First-principles data

formula; symmetry; case; method; remark; result; measured
CdTe2Zn; Cm; -; r2SCAN and r2SCAN+rVV10; -; maximum polar-mode LO frequency ω_LO 196 cm^-1; -
Mg2GeO4; Imma; +2% uniaxial strain along [001]; rigid-ion Morse (force field); -; "strain energy 1.582 meV atom⁻¹; uniaxial stress (tension positive) 2.383 GPa"; -
Mg2Ru5SiP2; P4/mbm; 99Ru Mössbauer spectrum; r2SCAN; -; average Mössbauer isomer shift (IS) referenced to ruthenium metal -0.50 mm/s; -
Cu2F9PbTl3; C2/m; -; HSE06; -; largest unsigned sphere-projected magnetic moment among copper sites 0.82 μ_B; -
Al2BaO8Ti2; P-3; -; HSE06; -; "electronic dielectric constant 2.80; refractive index (RI) 1.67; birefringence magnitude 0.007; sub-gap reflectivity R 0.063; electronic polarizability 19.0 Å³ per formula unit"; -
lithium tantalate; R3m; -; r2SCAN; -; cell volume per atom 12.3 Å³/atom; LiTaO3 (R3c): volume 10.57 Å³/atom (293 K, diffraction)
I41md NbAs(101)/P42/nmc ZrO2(101), fit 3; -; -; r2SCAN+rVV10; -; "smallest cross-interface atomic separation 2.04 Å; interface dipole 0.419 eV"; -
Cr2N4NbW4Zr; I4mm; -; PBEsol; -; "mean density of states in a window of roughly ±0.4 eV centred on E_F 0.351 states/eV per atom; excess enthalpy over a mechanical mixture of P4mm NbW2CrN2 and P4mm ZrW2CrN2 -0.908 meV atom⁻¹"; -
tin diselenide; Fd-3m; -; r2SCAN+rVV10; -; "formation energy relative to the convex hull 6 meV atom⁻¹; cohesive energy per atom 3.39 eV atom⁻¹; ρ_calc 5.77 g/cm³; ΔE_f with SOC -0.433 eV atom⁻¹"; "SnSe2 (P-3m1): cohesive energy 3.03 eV per atom (heats of formation), formation enthalpy -125 kJ/mol (298 K); SnSe2 (trigonal, P-3m1): density 6.01 g/cm³"
B3Ca5FO9; Cm; O-site vacancy (VO), 4b site (0.43, 0.23, 0.24); r2SCAN with HSE06 band edges; further charges may be stable; "trap level E_t − E_v (2+/+) 2.94 eV; trap depth E_c − E_t (2+/+) 3.10 eV; trap level E_t − E_v (+/0) 3.47 eV; trap depth E_c − E_t (+/0) 2.58 eV"; -
Ca2MnNb2O8; C2/c; -; r2SCAN+U; -; "Pugh's ratio B/G 2.77; v_l 6.18 km/s; sound velocity v_T (shear mode) 3.05 km/s; mean acoustic wave velocity 3.42 km/s; characteristic Debye temperature Θ 438 K; κ_min 1.3 W m⁻¹ K⁻¹"; -
BaMgSi; Pnma; -; r2SCAN; -; "formation energy relative to the convex hull 53 meV atom⁻¹; cohesive energy per atom 3.23 eV atom⁻¹; ρ_calc 3.76 g/cm³"; BaMgSi (anti-PbFCl type, P4/nmm): density 3.76 g/cm³ (from cell volume, X-ray)
BiSc6Se5; C2/m; -; r2SCAN; -; "intraband plasma energy at the r2SCAN level 3.42 eV; r2SCAN square-wire resistivity ρ (w = 8 nm, T = 300 K) 86.9 μΩ·cm; electron-phonon resistivity at 77 K in the Ziman approximation 13.79 μΩ·cm; Drude relaxation time at 300 K (r2SCAN) 5.5 fs; temperature coefficient of the phonon-limited resistivity at 300 K in r2SCAN 0.353 % per K; r2SCAN electrical resistivity anisotropy ratio (max/min) 1.54"; -
CaFeLa2O6; P-1; -; r2SCAN+U; -; effective mass of electrons 2.50 mₑ; -
Hf3Se2; I4/mmm; -; HSE06+D3(BJ); -; minimum optical phonon frequency ω_min at the Γ point (imaginary modes negative) 82.84 cm^-1; -
Br9Cs3Ti2; Cmc21; -; r2SCAN+U+rVV10; -; "electron effective mass m_n* (density of states) 3.6 mₑ; conduction band effective density of states N_c at 300 K 1.7e+20 cm⁻³; gap to the next-higher conduction band in the same spin channel 0.00 eV; spin splitting between the conduction band edges 0.53 eV; effective mass of a hole (m*_h) 11 mₑ; hole DOS effective mass 6.7 mₑ"; -